First-principles data

[r²SCAN+rVV10] C14H16CdI2N4O2 (#15): energy above hull = 162 meV/atom, cohesive energy = 4.70 eV/atom, density = 2.37 g/cm³, formation energy with spin-orbit coupling = -0.229 eV/atom
[r²SCAN+rVV10] TlCeAlSe4 (#11): energy above hull = 87 meV/atom, cohesive energy = 4.27 eV/atom, density = 5.94 g/cm³, formation energy with spin-orbit coupling = -1.214 eV/atom
[r²SCAN] BiAlRuO6 (#102): energy above hull = 53 meV/atom, cohesive energy = 4.91 eV/atom, density = 7.19 g/cm³, formation energy with spin-orbit coupling = -1.610 eV/atom
[r²SCAN] hexagonal BiPO4 (P3121): energy above hull = 10 meV/atom, cohesive energy = 4.92 eV/atom, density = 5.51 g/cm³, formation energy with spin-orbit coupling = -1.986 eV/atom; vs measured: density 5.534 g/cm³ (ximengite, X-ray); BiPO4 (monoclinic, P21/c): formation enthalpy -1173 kJ/mol
[r²SCAN] Ba3CaTc2O9 (P-3m1): energy above hull = 0.0 meV/atom, cohesive energy = 5.68 eV/atom, density = 6.24 g/cm³
[r²SCAN] Li7NbN4 (#137): energy above hull = 19 meV/atom, cohesive energy = 3.93 eV/atom, density = 2.77 g/cm³
[r²SCAN] AgPdO2 (#53): energy above hull = 52 meV/atom, cohesive energy = 3.55 eV/atom, density = 7.59 g/cm³
[r²SCAN+rVV10] rhombohedral Bi2Se3: energy above hull = 0.0 meV/atom, cohesive energy = 3.08 eV/atom, density = 7.48 g/cm³, formation energy with spin-orbit coupling = -0.335 eV/atom; vs measured: cohesive energy 2.62 eV per atom (heats of formation), density 7.51 g/cm³ (298 K), formation enthalpy -139.6 kJ/mol, or -0.2894 eV/atom (powder, 298 K, EMF of concentration cells)
[r²SCAN] ABW-type RbAlSiO4: energy above hull = 0.0 meV/atom, cohesive energy = 5.93 eV/atom, density = 3.16 g/cm³; vs measured: density 3.14 g/cm³
[r²SCAN] Tl3In(AsO4)2 (#12): energy above hull = 16 meV/atom, cohesive energy = 4.00 eV/atom, density = 7.33 g/cm³, formation energy with spin-orbit coupling = -1.308 eV/atom
[r²SCAN+rVV10] Tl2CdNpS4 (#10): energy above hull = 24 meV/atom, cohesive energy = 3.97 eV/atom, density = 7.32 g/cm³, formation energy with spin-orbit coupling = -1.017 eV/atom
[r²SCAN] CaY2ZrO6 (#146): energy above hull = 43 meV/atom, cohesive energy = 7.00 eV/atom, density = 4.79 g/cm³
[r²SCAN+rVV10] SrSb2F12 (#5): energy above hull = 33 meV/atom, cohesive energy = 4.09 eV/atom, density = 4.16 g/cm³, formation energy with spin-orbit coupling = -2.872 eV/atom
[r²SCAN+rVV10] C11H13NO (P21): energy above hull = 147 meV/atom, cohesive energy = 4.86 eV/atom, density = 1.31 g/cm³
[r²SCAN+rVV10] Tl2BaCeSe4 (#10): energy above hull = 53 meV/atom, cohesive energy = 4.20 eV/atom, density = 6.47 g/cm³, formation energy with spin-orbit coupling = -1.405 eV/atom
[r²SCAN] CuPdF4 (#14): energy above hull = 57 meV/atom, cohesive energy = 3.48 eV/atom, density = 5.21 g/cm³
[r²SCAN+rVV10] GaCl2 (#52): energy above hull = 30 meV/atom, cohesive energy = 3.11 eV/atom, density = 2.96 g/cm³; vs measured: density 2.74 g/cm³
[r²SCAN] NaCuRe2O8 (C2/m): energy above hull = 78 meV/atom, cohesive energy = 5.20 eV/atom, density = 5.35 g/cm³, formation energy with spin-orbit coupling = -1.620 eV/atom
[r²SCAN] TlInS2-III (#194): energy above hull = 0.0 meV/atom, cohesive energy = 3.30 eV/atom, density = 6.59 g/cm³, formation energy with spin-orbit coupling = -0.665 eV/atom
[r²SCAN+rVV10] KCaSbS4 (#11): energy above hull = 55 meV/atom, cohesive energy = 3.76 eV/atom, density = 2.86 g/cm³, formation energy with spin-orbit coupling = -1.149 eV/atom
[r²SCAN] CsUP3O11 (#14): energy above hull = 0.0 meV/atom, cohesive energy = 5.60 eV/atom, density = 4.22 g/cm³, formation energy with spin-orbit coupling = -2.635 eV/atom
[r²SCAN+rVV10] In2GaI8 (#12): energy above hull = 86 meV/atom, cohesive energy = 2.31 eV/atom, density = 4.85 g/cm³, formation energy with spin-orbit coupling = -0.493 eV/atom
[r²SCAN+U] NiPd3O6 (#65): energy above hull = 0.0 meV/atom, density = 7.21 g/cm³
[r²SCAN] Tl3Ca2OsO6 (#12): energy above hull = 68 meV/atom, cohesive energy = 4.63 eV/atom, density = 8.68 g/cm³, formation energy with spin-orbit coupling = -1.636 eV/atom